{"formula": "Nb (bcc, Im-3m, 2 atoms per cell, 298 K)", "source": "lab-measured", "cell volume [Å³]": 36}
{"formula": "C (R-3m, hexagonal axes, 6 atoms per cell, powder, X-ray diffraction)", "source": "lab-measured", "cell volume [Å³]": 52}
{"formula": "Ba2PdF6 (Cmce, 36 atoms per cell, diffraction)", "source": "lab-measured", "cell volume [Å³]": 649}
{"formula": "Hg2Mg2F6O (pyrochlore, Fd-3m, Z = 8)", "source": "lab-measured", "cell volume [Å³]": 1080}
{"formula": "ZnGeN2 (Pna21, Z = 4, powder XRD)", "source": "lab-measured", "cell volume [Å³]": 183}
{"formula": "PbC5O5N2H4 (P21/c, Z = 4, 273 K, diffraction)", "source": "lab-measured", "cell volume [Å³]": 700}
{"formula": "TiB2 (AlB2 type, P6/mmm, 3 atoms per cell)", "source": "lab-measured", "cell volume [Å³]": 26}
{"formula": "Nb21S8 (Nb21S8 type, tI58, I4/m, Z = 2)", "source": "lab-measured", "cell volume [Å³]": 947}
{"formula": "NbH2 (Fm-3m, 12 atoms per cell, 300 K, experimental value quoted in a review table)", "source": "lab-measured", "cell volume [Å³]": 93}
{"formula": "Pu (ε, bcc, Im-3m, 2 atoms per cell, above 483 C)", "source": "lab-measured", "cell volume [Å³]": 48}
{"formula": "NdTe3 (Ama2, Z = 4, diffraction)", "source": "lab-measured", "cell volume [Å³]": 490}
{"formula": "RbCeSe2 (R-3m, hexagonal axes, Z = 3, 153 K, X-ray diffraction)", "source": "lab-measured", "cell volume [Å³]": 394}